Calculated properties

When KCeGeSe4 (monoclinic) is measured, the density is 4.57 g/cm³ (calculated from X-ray cell).
Task: estimate the r2SCAN result for KCeGeSe4 in P21.
Answer: mass density 4.45 g/cc, decomposition energy (negative if stable) -33 meV atom⁻¹ and atomization energy per atom 4.04 eV atom⁻¹

In experiments on Mg2PN3 (Cmc21), the band gap is 5.0 eV (powder, diffuse reflectance).
Task: estimate the HSE06 result for Mg2PN3 in Cmc21.
Answer: computed energy band gap 5.08 eV

Q: What does r2SCAN+U give for magnesium iron tin oxide (MgFeSnO4) in Imma?
A: The electron occupation of the 3d subshell per iron atom is 6.2, the iron 3d band centre (filled states only, valence band top at zero) is -3.28 eV, the electron occupation of the 5s subshell per tin atom is 0.6, the tin 5s band centre (filled states only, valence band top at zero) is -8.12 eV, the electron occupation of the 5p subshell per tin atom is 0.9 and the tin 5p band centre (filled states only, valence band top at zero) is -5.79 eV.

Q: What does r2SCAN give for molybdenum oxide (MoO3) in Pc (absolute temperature 300 K)?
A: The κph ∥ a is 4.0 W/mK, the b-axis lattice thermal conductivity is 5.2 W/mK and the κL,c is 4.8 W/mK.

Task: estimate the PET-OMAD, anharmonic (SCPH), static frequency at 300 K, on a structure that the potential relaxed and DFT didn't result for intermetallic Y3Cu2Ga9 in Immm (temperature: 300).
Answer: static SCPH frequency of the lowest zone-center optical mode at 300 K using an MLIP 58 1/cm

Task: estimate the r2SCAN result for trigonal C5V6 (absolute temperature 300 K) (remark: metallic, and in good metals electrons carry most of the heat; the lattice part leaves out scattering by electrons, so may be too high).
Answer: Wiedemann–Franz estimate of the electron thermal conductivity in PBEsol at 300 K 13 W/mK, κph ∥ a 50 W/mK, b-axis lattice thermal conductivity 50 W/mK and κL,c 43 W/mK

Q: What does HSE06 give for intermetallic Cs4RbNaBi2 in P-6m2?
A: The computed energy band gap is 0.26 eV.

Q: What does r2SCAN give for BaAl2Ti2O8 in P-3?
A: The mh* (ab plane) is 11 mₑ and the effective hole mass along the crystallographic c axis is 2.3 mₑ.

Q: What does r2SCANh give for Ni5Ti3O12 in R3?
A: The computed energy band gap is 1.81 eV.

Q: What does r2SCAN give for L12 TiCo3 in Pm-3m (+1.5% uniaxial strain along [111], other dimensions held) (remark: doubtful)?
A: The near-Fermi-level density of states (DOS, window half-width ≈ 0.2 eV) is 0.840 states/eV per atom, the mean magnitude of the group velocity on the Fermi surface is 2.759 10⁵ m/s, the spin polarisation of the electronic states near the Fermi level is -92.44 %, the highest spin magnetic moment among all atomic sites is 1.292 μB, the E(ε) − E(0) is 2.668 meV atom⁻¹ and the uniaxial stress σ (positive in tension) is 5.478 GPa.

Task: estimate the r2SCAN result for BiGeSbO6 in P-31c (at 300 K).
Answer: lattice thermal conductivity 6.3 W/mK, lattice thermal conductivity κl in the absence of isotopic disorder 6.3 W/mK, phonon thermal conductivity for a grain size of 100 nm 4.7 W/mK, lattice contribution to the thermal diffusivity 2.6 mm²/s, constant-volume volumetric heat capacity ρc_v 2.44 MJ/(m³ K) and specific-heat-weighted anharmonic phonon linewidth in percent of frequency 1.4

Q: What does r2SCAN give for KLuBeS3 in Cmcm?
A: The computed energy band gap is 3.00 eV.